At the r²SCAN level, orthorhombic SnTiY2O7 (space group Imma, no. 74) shows an electron effective mass mn* (density of states) of 2.0 mₑ, an effective density of states at the conduction band edge at 300 K of 7.3e+19 cm⁻³, an energy of the next conduction band above the lowest one of 0.16 eV, an effective mass (holes) of 1.3 mₑ, a valence band DOS mass of 1.3 mₑ and a VB effective density of states at 300 K of 3.5e+19 cm⁻³.
At the HSE06+SOC level, monoclinic SnSrSe2 (space group Cm, no. 8) shows an intrinsic Seebeck coefficient along the direction of highest electrical conductivity at 300 K of -123 μV K⁻¹, an intrinsic Seebeck coefficient along the direction of highest electrical conductivity at 600 K of -78 μV K⁻¹, an intrinsic Seebeck coefficient along the direction of highest electrical conductivity at 900 K of -59 μV K⁻¹, a S (undoped, second-best conducting axis, 300 K) of 168 μV K⁻¹, a S (undoped, second-best conducting axis, 600 K) of -12 μV K⁻¹ and a S (undoped, second-best conducting axis, 900 K) of -42 μV K⁻¹.
According to r²SCAN, rhombohedral CdTl3K3F8 (space group R-3m, no. 166) has a ΔHf of -2.40 eV/atom.
According to r²SCAN, rhombohedral Be2Cd3Se4Te (space group R3m, no. 160) (+1% uniaxial strain along [0001]) has a theoretical direct band gap of 0.438 eV.
According to r²SCAN, YAg6In6 (space group Immm) has a bulk resistivity times mean free path along the axis where the product is largest of 19.3 ×10⁻¹⁶ Ω m².
At the r²SCAN level, hexagonal Pd2AsTe (space group P-6m2, no. 187) shows an unscreened plasma energy of the conduction electrons of 5.82 eV, an unscreened plasma energy (minimum over polarisation directions) of 5.63 eV, a ħω of the lowest plasmon of 17.79 eV, a Q_LSP (−ε′/ε″) at 633 nm of 0.96, a percentage of solar radiation absorbed by an opaque slab of 27 % and a visible light transmission (VLT) through a 10 nm film of 29 %.
At the r2SCAN+rVV10 with HSE06 band edges level, a vacancy on the oxygen sublattice in α-selenium dioxide (site 8h at 0.06 0.83 0, in the growth that favours it most) (remark: further charges may be stable; The perfect crystal gains by a distortion that a defect or a carrier set off in another calculation, so it is probably unstable at 0 K, and these numbers are for the undistorted form) shows a defect formation energy at the valence band maximum (q = +2) of -2.04 eV, a defect formation energy at the valence band maximum (q = +1) of -0.63 eV and a defect formation energy at the valence band maximum (q = 0) of 1.02 eV.
According to HSE06+SOC, tetragonal palladium(II) selenide (space group P42/m, no. 84) has a hole effective mass along the heaviest direction of 1.5 mₑ, a valence band DOS mass of 1.9 mₑ and a VB effective density of states at 300 K of 6.7e+19 cm⁻³.
According to r²SCAN, Pr2Zn17 (space group R-3m) has a Drude plasma frequency of 4.14 eV, a root-mean-square Fermi velocity of 7.27 ×10⁵ m/s, a product of electrical resistivity ρ and carrier mean free path λ of 21.6 ×10⁻¹⁶ Ω m², a minimum unscreened plasma frequency of 4.09 eV, a highest plasma frequency ωp in any direction of 4.26 eV and a figure of merit ρλ along the optimal transport axis of 21.0 ×10⁻¹⁶ Ω m².
At the MS-B86bl level, tetragonal Sn2LaSb (space group P4/mmm, no. 123) shows a mean density of states in a window of roughly ±0.2 eV centred on EF of 0.574 states/eV per atom.
According to r²SCAN, rhombohedral Pd2BaSi (space group R-3m, no. 166) has a minimum palladium–silicon bond distance d_min of 2.53 Å and a minimum barium–palladium bond distance d_min of 3.37 Å.
At the r²SCAN level, trigonal In7Mg2 (space group P-31m, no. 162) shows a B0 of 35 GPa.
At the LDA+U level, triclinic Ga2ZnS2Te2 (space group P1, no. 1) shows a me* of 0.15 mₑ.
According to r²SCAN, hexagonal In3Au2PtY3 (space group P-62m, no. 189) has an ε″ (interband, 0.5 eV) of 19, an ε″ (interband, 0.75 eV) of 17, an ε″ (interband, 1 eV) of 31, an ε″ (interband, 1.25 eV) of 24, an ε″ (interband, 1.5 eV) of 21 and an ε″ (interband, 2 eV) of 20.
At the r²SCAN level, the (10-11) surface of rhombohedral gallium antimonide (space group R-3m, no. 166) (11.1 Å film) shows a surface energy σ of 0.96 J/m2.
According to r²SCAN, monoclinic U2Tl7KO10 (space group Cm, no. 8) has a volume of 19.4 Å³/atom.
According to r²SCAN, the (010) surface of orthorhombic PtHf3C2 (space group Cmcm, no. 63) has a WF of 4.31 eV.
At the r2SCAN+SOC level, tetragonal YTe2 (space group P4/nmm, no. 129) (remark: The undoped crystal's own electrons and holes change the coefficient by 10 μV/K or more up to 10²⁰ per cm³ at 300 K, up to 10²¹ at 600 K and up to 10²¹ at 900 K, and the second set's often at heavier doping and lower temperature too. Those values hang on the overlap, and on giving electrons and holes the same relaxation time. r2SCAN can close a real gap) shows an intrinsic conductivity normalised by the relaxation time τ at 300 K of 460 ×10¹⁸ per Ω m s, an intrinsic conductivity normalised by the relaxation time τ at 600 K of 460 ×10¹⁸ per Ω m s and an intrinsic conductivity normalised by the relaxation time τ at 900 K of 460 ×10¹⁸ per Ω m s.
At the r2SCAN+rVV10 level, orthorhombic PdCa3Ge3 (space group Cmcm, no. 63) shows a modulus of rigidity (G) of 39 GPa and an E of 98 GPa.
When CH3CeO7S (P43) is measured, the volume is 11.09 Å³/atom (296 K, diffraction). According to r2SCAN+U, tetragonal CH3CeO7S (space group P43, no. 78) has a volume of 11.0 Å³/atom.
According to r²SCAN, the (10-10) surface of hexagonal ZnZr5Sb3 (space group P63/mcm, no. 193) (top layer Sb, then Zr) has an out-of-plane displacement of outer antimony atoms (positive away from the slab centre) of 0.10 Å.
At the r2SCAN+SOC level, monoclinic In2B5N4As3 (space group Cm, no. 8) shows a mean density of states in a window of roughly ±0.4 eV centred on EF of 0.167 states/eV per atom.
According to r²SCAN, Sr7Ag2Au2 (space group Imm2) has a DOS at EF with SOC of 0.64 per eV per atom.
At the r²SCAN level, monoclinic AgPd (space group C2/m, no. 12) (remark: metallic, and in good metals electrons carry most of the heat) shows a B/G of 3.00, a longitudinal sound velocity of 4.26 km/s, a transverse sound velocity of 2.04 km/s, a Debye-averaged speed of sound of 2.30 km/s, a characteristic Debye temperature Θ of 272 K and a minimum lattice thermal conductivity of 0.73 W/mK.
According to r2SCAN+rVV10, triclinic GdRbP2S6 (space group P-1, no. 2) has a minimum phosphorus–sulfur bond distance d_min of 2.01 Å, a minimum gadolinium–sulfur bond distance d_min of 2.82 Å and a minimum rubidium–sulfur bond distance d_min of 3.20 Å.
At the r²SCAN level, orthorhombic Zn3Cu3Rh2 (space group Pmmm, no. 47) shows an unscreened plasma energy ħω_pl of 5.3 eV, an rms Fermi velocity of 0.72 ×10⁶ m/s, an electron–phonon coupling-weighted log-average phonon energy ħω_log of 15 meV, a coupling-weighted RMS phonon energy of 17 meV, an EPC constant λ × second moment of the phonon energy ⟨ω²⟩ of 50 meV² and a λ-weighted median phonon energy of 15 meV.
At the r²SCAN level, monoclinic GeSi (space group P21, no. 4) shows a ρ_calc of 3.91 g/cm^3, a ΔE vs. competing phases of 8 meV atom⁻¹ and a crystal binding energy relative to isolated atoms of 4.27 eV/atom.
According to PBEsol, orthorhombic MnHf4 (space group Ibam, no. 72) (-0.5% biaxial strain in the (001) plane) has a theoretical E_gap of 0.00 eV.
At the r²SCAN level, rhombohedral Mg2BiYO6 (space group R3, no. 146) (at 600 K) shows a median mean free path Λ of thermal energy carriers of 24 nm, a median vg of heat-carrying phonons of 3.2 km/s and a τ_median of heat-conducting phonons of 6.9 ps.
At the PBEsol+DMFT level, tetragonal Au5Ti3 (space group P4/mmm, no. 123) (+1.5% shear strain between [001] and [100]) shows a largest persistent d-electron local moment in the paramagnet of 0.434 μ_B, a maximum instantaneous local moment of a d shell of 1.699 μ_B and a m*/m_band of 1.419.
At the r²SCAN level, monoclinic Sn4Pt2La3 (space group C2/m, no. 12) shows an unscreened plasma energy of the conduction electrons of 2.51 eV, an unscreened plasma energy (minimum over polarisation directions) of 2.08 eV, a ħω of the lowest plasmon of 12.16 eV, a percentage of solar radiation absorbed by an opaque slab of 51 %, a visible light transmission (VLT) through a 10 nm film of 30 % and a bandwidth of hyperbolic dispersion of 0.00 eV.
According to r2SCAN+U, orthorhombic Mn2O3F (space group Amm2, no. 38) has an average on-site force constant of Mn of 385 N/m, an average on-site force constant of O of 234 N/m and an average on-site force constant of F of 124 N/m.